DFT results

AsSbS3, atomically thin sheet / PBE / computed min. direct gap 1.184 eV
rhombohedral PdTe (space group R3m) / r2SCAN / computed energy band gap 0.00 eV; vs experiment: PdTe (P63/mmc): band gap = 0 eV (a metal, no gap)
rhombohedral TaVH4 (space group R-3m) / r2SCAN / net magnetic moment μ 0.00 μB per atom
Na3LiTi2O6 (space group C2/c) / HSE06 / static dielectric constant ε0 27.4
cubic CrF3 (space group Pm-3m) / r2SCAN+U / atomic volume 13.8 A^3/atom
orthorhombic MoSSe (space group Pnma), atomically thin sheet, N = 4 layers / CHGNet 0.3.0+D3(BJ) (machine-learned potential) / cleaving energy 0.52 J/m2
monoclinic FeCu2P2 (space group C2/m) / r2SCAN / calculated density 5.91 g/cm^3 / decomposition energy (negative if stable) 246 meV per atom / cohesive energy (E_coh) 3.86 eV/atom / electronic DOS g(EF) 0.38 per eV per atom
tetragonal Li3In (space group P4/mmm) / r2SCAN / computed energy band gap 0.00 eV
antifluorite Li2Se (space group Fm-3m) / PET-OMat-S (machine-learned potential) / Tr(κL)/3 at 300 K 8.569 W/m-K / orientation-averaged phonon thermal conductivity at 300 K for isotopically pure material 9.181 W/m-K
tetragonal Na4SnS4 (space group P-421c) / r2SCAN / calculated density 2.64 g/cm^3 / decomposition energy (negative if stable) -32 meV per atom / cohesive energy (E_coh) 3.30 eV/atom; vs experiment: density = 2.64 g/cm³ (tetragonal)
matlockite (PbClF) (space group P4/nmm) / DD-RSH-CAM with spin-orbit coupling / computed energy band gap 5.10 eV; vs experiment: band gap = 5.2 eV (single crystal, reflection spectroscopy)
trigonal Ga3AsO6 (space group P-3) / r2SCAN+D4 / calculated density 5.57 g/cm^3 / decomposition energy (negative if stable) 33 meV per atom
orthorhombic ThSnH (space group Cmcm) / r2SCAN / calculated density 9.74 g/cm^3 / cohesive energy (E_coh) 4.40 eV/atom / electronic DOS g(EF) 0.56 per eV per atom
cubic Ca2Si (space group Fm-3m) / HSE06 / net magnetic moment μ 0.00 μB per atom
orthorhombic Li2HgGeSe4 (space group Pmn21) / HSE06 / computed minimum direct band gap 2.05 eV; vs experiment: band gap = 2.27 eV (orthorhombic)
tetragonal SrPd2Ga2 (space group I4/mmm), wavelength: 633, thickness: 10 / PBEsol / minimum plasma energy over polarizations 5.46 eV / intermediate principal plasma energy normalized to the largest 1 / 633 nm reflectivity 74 % / Q_LSP (−ε′/ε″) at 633 nm 1.42 / lightness index L* 84 / redness (a*) 2
ceria (CeO2) (space group Fm-3m) / r2SCAN+U / net magnetic moment μ 0.00 μB per atom
hexagonal NaAu (space group P63/mmc), wavelength: 633, thickness: 10 / PBEsol / minimum plasma energy over polarizations 4.31 eV / intermediate principal plasma energy normalized to the largest 1 / 633 nm reflectivity 67 % / Q_LSP (−ε′/ε″) at 633 nm 1.85 / lightness index L* 85 / redness (a*) -3
NaVSi2O6 pyroxene / r2SCAN / largest local moment 1.50 Bohr magnetons / spontaneous magnetization 0.00 T / ferromagnetic stabilization energy relative to the lowest competing magnetic order -10 meV per magnetic atom
rhombohedral MnSn(BO3)2 (space group R-3) / r2SCAN+U / shear modulus G 73 GPa / Young's modulus E 189 GPa
tetragonal Cu2ZnHfTe4 (space group P-42m) / r2SCAN+D4 / formation enthalpy -0.33 eV/atom
tetragonal KCo2Se2 (space group I4/mmm), double counting: fixed, kelvin: 600 / PBEsol+DMFT at 600 K with a fixed double counting, paramagnetic / Eg (DMFT, paramagnetic) 0.0 eV / m*/m_band (DMFT) 4.9 / DMFT electronic specific heat coefficient per formula unit 92.7 mJ/(mol K²) / largest dynamically screened local magnetic moment along a single axis in the paramagnetic phase (DMFT) 1.7 Bohr magnetons / largest unscreened (instantaneous) local moment along one axis within DMFT 1.95 Bohr magnetons
tetragonal TbPd2PtSi (space group P4mm) / PBEsol, quasi-harmonic to first order / mean linear CTE (300–1000 K, PBEsol) 11.2 ppm/°C / average linear thermal expansion coefficient at 300 K (PBEsol) 10.7 ppm/°C / PBEsol Grüneisen parameter γ at 300 K 2.11 / αV BT (300 K, PBEsol) 4.77 MPa/K
monoclinic ZnWO4 / PBE / formation enthalpy -1.93 eV/atom; vs experiment: formation enthalpy = -293 kcal/mol (298 K)
NbSiC2 (space group P-4m2) / PBEsol (remark: without LO-TO splitting) / highest-frequency Γ mode without LO–TO splitting 704 cm^-1
scheelite-type SrZnF4 / HSEsol / formation enthalpy -3.30 eV/atom
NASICON-type NaZr2(AsO4)3 / diffusion Monte Carlo on cohesion (with LDA's fixed nodes) / DMC cohesive energy 5.10 eV/atom
Sc(IO3)3 (space group R-3) / r2SCAN+rVV10 / static dielectric constant ε0 12.2
hexagonal ordered MoAs0.5P0.5 (space group P-6m2) / r2SCAN / bulk modulus 212 GPa
cubic RuSeS (space group P213) / PBE / net magnetic moment μ 0.00 μB per atom
cubic Mn2Co6H (space group Fm-3m) / r2SCAN / calculated density 8.07 g/cm^3 / cohesive energy (E_coh) 4.07 eV/atom / electronic DOS g(EF) 0.56 per eV per atom
Zr5CoBi3 (space group P63/mcm) / a learned potential, at 300 K with vibrations, on a structure that the potential relaxed and DFT didn't / vibrationally corrected equilibrium volume at 300 K (machine learning interatomic potential) 21.45 A^3/atom